Calculated properties

[r2SCAN+D3(BJ)] MgV2Cl6 (space group C2/m, no. 12) (remark: not the ground state): formation energy = -1.9 eV/atom
[optB88-vdW] MgB4 (space group Pnma, no. 62): formation energy = -0.2 eV/atom [lab value: formation enthalpy -71.93 kJ/mol (calorimetry)]
[r²SCAN] Mn4FeRh5 (space group P4/mmm): formation energy = -0.4 eV/atom
[MS-PBEl] RbCuMnTe2 (space group I-4m2) (remark: doubtful: it includes the strain energy of another functional's geometry): formation energy = -0.6 eV/atom